formula	space group	system	theory	result	expt.
TiCu2Al	Fm-3m	at 16 GPa	DFT-PBEsol	average volume per atom 12.1 Å³ per atom	TiCu2Al (Fm-3m) at ambient pressure: volume 13.66 Å³/atom (diffraction)
Y2C	R-3m	-1.5% uniaxial strain along [0001]	PET-OMat-S (machine-learned potential)	lowest optical-branch frequency at the BZ center (negative for an imaginary mode) 131.1 1/cm	-
tetragonal potassium lithium cadmium sulfide (KLiCdS2)	I-4m2, no. 119	-	DFT-r2SCAN	total magnetic moment per atom 0.00 μB per atom	-
cubic lithium copper titanium sulfide (LiCu3TiS4)	P-43m, no. 215	-	evGW0 from PBE	evGW0 direct band gap 3.05 eV	-